First-principles data

At the r2SCAN+rVV10 level, C10H13AgO2S2 (P-1) shows a volume of 10.5 Å3/atom.

According to r2SCAN, VCrRuGe (F-43m) has a volume of 13.1 Å3/atom.

According to r2SCAN+rVV10, Sr3Mg2Cu2Sb4 (P-3m1) has a volume of 27.5 Å3/atom.

At the HSE06 level, Rb2CuAuO4 (#38) shows a volume of 21.0 Å3/atom.

According to rVV10, RaAl2Br6 (R3) has a volume of 36.1 Å3/atom.

At the r2SCAN level, La8Ru3Rh (#8) shows a volume of 35.3 Å3/atom.

At the optB86b-vdW level, In2Al2P3As (#160) shows a volume of 23.9 Å3/atom.

According to r2SCAN, ScTaO4 (#119) (under uniaxial strain of -1.5% in the [001] direction) has a volume of 13.1 Å3/atom.

At the WC level, Zn6LaSc (#123) shows a volume of 16.8 Å3/atom.

In the lab, Nb2SnO6 (C2/c) shows a volume of 12.87 Å³/atom (diffraction). According to BLYP, Nb2SnO6 (C2/m) has a volume of 15.4 Å3/atom.

At the PBEsol level, NaCd2InS4 (Cm) shows a volume of 25.4 Å3/atom.

According to r2SCAN+rVV10, HfMoS2Te2 (#187) has a volume of 23.8 Å3/atom.

In the lab, Cs3PuO4(OH)2·3H2O (C2/c) shows a volume of 13.76 Å³/atom (293 K, diffraction). According to r2SCAN+U, Cs3PuO4(OH)2·3H2O (#15) has a volume of 13.7 Å3/atom.

According to r2SCAN, La4NiAl12 (#229) has a volume of 20.6 Å3/atom.

According to PET-OMat-S (machine-learned potential), VMo2SiN2 (#99) has a volume of 11.4 Å3/atom.

At the AM05 level, ordered In0.25Ga0.75As (#25) (ε_biax = -1% in the (010) plane) shows a volume of 24.2 Å3/atom.

According to B3LYP, ordered NbAs0.5P0.5 (#7) has a volume of 17.2 Å3/atom.

Measurements on Rb2O (Fm-3m) find a volume of 25.52 Å³/atom (diffraction). According to PBEsol, Rb2O (#166) has a volume of 31.5 Å3/atom.

According to r2SCAN, SrPtZn2Ga (Imm2) has a volume of 20.1 Å3/atom.

At the N12 level, In3AlGa2P3Sb3 (#157) (P31m ordering, 67% unlike pairs) shows a volume of 26.6 Å3/atom.

At the PBEsol level, TiSi4C5 (#82) (ε_biax = +2.4% in the (001) plane) shows a volume of 11.1 Å3/atom.

According to r2SCAN, KYHf3CN4 (#186) has a volume of 13.8 Å3/atom.

At the r2SCAN level, Cu3Ag (#194) shows a volume of 12.9 Å3/atom.

According to PBEsol, WMoRhAl9 (#149) has a volume of 14.9 Å3/atom.